According to HSE06 hybrid DFT, a (101) film of Lu2BiO2 (about 7 Å thick (on the ordered crystal's own axes), with Y for the outermost Lu) has a DOS within ~0.2 eV of EF of 0.183 states/eV per atom. According to DFT-LDA, Al₂CuHf₂Ni₃ (P3m1) has a DOS within ~0.2 eV of EF of 0.460 states/eV per atom. At the HSE06 hybrid DFT level, L10 FePt (P4/mmm) (on the lattice of RuPt) shows a DOS within ~0.2 eV of EF of 0.420 states/eV per atom, a spin polarization near EF of -44.48 % and a max. atomic spin moment ms of 3.503 μ_B. When FePt (P4/mmm) is measured, the ordered moment is 2.8 μB (for Fe, by neutron diffraction, on a bulk sample). At the DFT (PBEsol) level, SrPdAuSi2 (I-4m2) (-1.2% uniaxial strain along [110]) shows a DOS within ~0.2 eV of EF of 0.452 states/eV per atom, a strain-induced change in total energy of 0.732 meV/atom and a uniaxial stress σ (positive in tension) of -1.012 GPa. According to DFT (PBEsol), InNi₂PdSb (P3m1) (+1% biaxial strain in the (0001) plane) has a DOS within ~0.2 eV of EF of 0.537 states/eV per atom, a strain-induced change in total energy of 2.969 meV/atom and a direction-averaged in-plane stress σip (positive for tension) of 2.910 GPa. According to v2-sregTM, BaBiO₆Pt (P312) (-0.5% uniaxial strain along [11-20]) has a DOS within ~0.2 eV of EF of 0.874 states/eV per atom. According to DFT-LDA, Rh5Al (P4/mmm) has a DOS within ~0.2 eV of EF of 1.044 states/eV per atom. At the r2SCAN meta-GGA level, CuPt2AgAl4 (Cmmm) shows a DOS within ~0.2 eV of EF of 0.236 states/eV per atom.